DFT results

[r²SCAN+U] GaMnO5Pa (space group C2/c): energy above the convex hull = 275 meV/atom, mass per unit volume = 7.65 g/cm^3, energy of formation including the spin-orbit interaction = -2.691 eV per atom
[DFT (r2SCAN)] HN2P (space group P2/c): mean Bader effective charge QB of P = 3.69 e, mean Bader effective charge QB of N = -2.08 e, mean Bader effective charge QB of H = 0.47 e
[r²SCAN+rVV10] C11H11ClO3 (space group P21): density of states effective mass for electrons = 5.7 m_0, conduction-band effective DOS at room temperature = 3.4e+20 cm⁻³, energy separation between the two lowest conduction bands = 0.14 eV, hole eff. mass = 19 m_0, m*_DOS,h = 9.7 m_0, Nv at room temperature = 7.6e+20 cm⁻³
[r²SCAN+rVV10] (210)-oriented B1 SrTe surface, SrTe-terminated, with SrTe beneath, from the bulk band edges: CBM depth below vacuum = 2.65 eV [measured: SrTe (Fm-3m): surface electron affinity = 2.4 eV (temperature dependence of conductivity and thermionic emission)]
[DFT (r2SCAN)] H2STa4Zr (space group P4/nmm): average volume per atom = 14.9 Å3/atom
[TPSS] Cd2Hg2SeTe3 (space group Amm2), Te_{Cd}^{0} (next to 2 Se and 2 Te), 32-atom supercell, elemental reference states (remark: doubtful: it includes the strain energy of another functional's geometry): E_f = 2.47 eV
[DFT (r2SCAN)] CoCuGa4Sc2 (space group Amm2): second-order elastic constant C11 = 177 GPa, second-order elastic constant C12 = 107 GPa, second-order elastic constant C13 = 61.5 GPa, second-order elastic constant C22 = 204 GPa, second-order elastic constant C23 = 63.2 GPa, second-order elastic constant C33 = 196 GPa
[DFT (r2SCAN)] NbNi12Zn3 (space group P4/mmm): second-order elastic constant C11 = 275 GPa, second-order elastic constant C12 = 161 GPa, second-order elastic constant C13 = 172 GPa, second-order elastic constant C33 = 258 GPa, second-order elastic constant C44 = 132 GPa, second-order elastic constant C66 = 125 GPa
[DFT (r2SCAN)] AgAu3Ca2 (space group Cm): reflectance dip wavelength = 720 nm, reflectivity at the dip wavelength = 45 %
[HSE06+SOC] CaGaGe (space group P63/mmc): relaxation-time-normalized electrical conductivity of the undoped crystal parallel to the a axis at room temperature = 68 ×10¹⁸ per Ω m s, relaxation-time-normalized electrical conductivity of the undoped crystal parallel to the a axis at 600 K = 71 ×10¹⁸ per Ω m s, relaxation-time-normalized electrical conductivity of the undoped crystal parallel to the a axis at 900 K = 75 ×10¹⁸ per Ω m s, σc/τ (undoped, 900 K) = 170 ×10¹⁸ per Ω m s
[DFT (r2SCAN)] BaCu6P4 (space group I4/mmm): visible light transmittance of a 10 nm film = 81 %, width of the photon-energy range with hyperbolic dispersion = 0.00 eV, mean interband ε″ (800–2500 nm) = 28
[DFT (r2SCAN)] AgCuSc (space group I4mm): second-order elastic constant C11 = 131 GPa, second-order elastic constant C12 = 95.8 GPa, second-order elastic constant C13 = 80.1 GPa, second-order elastic constant C33 = 171 GPa, second-order elastic constant C44 = 48.5 GPa, second-order elastic constant C66 = 88.2 GPa
[DFT (r2SCAN)] Ag6F12Pt (space group R-3): average on-site IFC (Ag) = 96 N/m, average on-site IFC (Pt) = 807 N/m, average on-site IFC (F) = 92 N/m
[DFT (r2SCAN)] Pd7V3 (space group C2/m): average volume per atom = 14.6 Å3/atom
[r²SCAN+rVV10 with dielectric-dependent hybrid r²SCAN band edges] film of CdSnP2 (100) on InP (100), coincidence cell 2 (remark: not checked against measurements): valence-band offset (film minus the substrate) = 0.09 eV, conduction-band offset (film minus the substrate) = -0.16 eV
[PET-OMat-S (machine-learned potential)] GePTe2Y4 (space group P2/m): bulk modulus B = 65 GPa
[r²SCAN shifted to the HSE06 gap] Ba3IrLaO9Ru (space group P63mc): n∞ = 2.57, optical dielectric constant = 6.58, n(589 nm) = 1.66, optical birefringence (λ → ∞) = 0.479, birefringence Δn at 589 nm = 0.261, direct absorption onset at α = 1 μm⁻¹ = 1.46 eV
[HSEsol] (11-20)-oriented AsPd2Te surface (space group P-6m2), d_slab = 6.0 Å: vacuum work function = 5.01 eV
[DFT (r2SCAN)] YSbS (space group P4/nmm): average volume per atom = 23.9 Å3/atom
[hybrid DFT (HSE06)] CsMnPuS3 (space group Cmcm): calculated smallest valence-to-conduction band separation at the same k-point = 2.35 eV
[DFT (r2SCAN)] CuGa2Ir2MnV2 (space group P-4m2): product of resistivity and electron mean free path along the least favourable axis = 30.5 ×10⁻¹⁶ Ω m²
[DFT (r2SCAN)] (31-2)-oriented Mg4O5Zn surface (space group C2/m), Mg4O5Zn-terminated, with Mg4O5Zn beneath, from the bulk band edges: surface IP = 5.22 eV
[DFT (r2SCAN)] Ag24CuSb7O32 (space group P1): total magnetic moment per atom = 0.00 μ_B/atom
[r²SCAN+rVV10 shifted to the HSE06 gap] CuAu-ordered AlCuSe2: n(E ⊥ c) at 589 nm = 2.71, nc(589 nm) = 2.62 [measured: AlCuSe2 (I-42d): refractive index = 2.7794 (at 500 nm, in the basal plane), refractive index = 2.7886 (at 500 nm, along c)]
[HSE06+SOC] B2Ba2S6Sr (space group C2/m), hole transport: thermoelectric power (TEP) at 600 K with doping of 1e+18 per cubic centimetre = 654 uV/K, thermoelectric power (TEP) at 600 K with doping of 1e+19 per cubic centimetre = 456 uV/K, thermoelectric power (TEP) at 600 K with doping of 1e+20 per cubic centimetre = 262 uV/K, thermoelectric power (TEP) at 600 K with doping of 1e+21 per cubic centimetre = 95 uV/K
[DFT (r2SCAN)] AsCa2Pd3 (space group R-3m): bulk modulus B = 96 GPa
[r²SCAN+rVV10] ClFINp (space group R3m): energy above the convex hull = 0.0 meV/atom, E_coh = 4.87 eV per atom, mass per unit volume = 6.53 g/cm^3, energy of formation including the spin-orbit interaction = -2.658 eV per atom
[HSE06+SOC] PdSe2 (space group C2/c), electrons: thermoelectric power (TEP) at 600 K with doping of 1e+18 per cubic centimetre = -568 uV/K, thermoelectric power (TEP) at 600 K with doping of 1e+19 per cubic centimetre = -405 uV/K, thermoelectric power (TEP) at 600 K with doping of 1e+20 per cubic centimetre = -214 uV/K, thermoelectric power (TEP) at 600 K with doping of 1e+21 per cubic centimetre = -70 uV/K
[DFT (r2SCAN)] (001)-oriented Bi2Mn3O2Sr2 surface (space group I4/mmm), Bi-terminated, with 2 Mn beneath and, on the other side, Sr-terminated, with MnO2 beneath: mean E_surf = 0.95 J/m², average isotropic surface stress (positive = tensile) = 2.1 N/m
[PET-OMAD-S (machine-learned potential)] Al3B8Sc (space group P6/mmm): Debye temperature from elastic constants = 959.2 K
[DFT (r2SCAN)] Au14MgSn (space group Amm2): calculated band gap including spin-orbit coupling = 0.00 eV
[DFT (r2SCAN)] O6OsScSr (space group P312): average volume per atom = 14.3 Å3/atom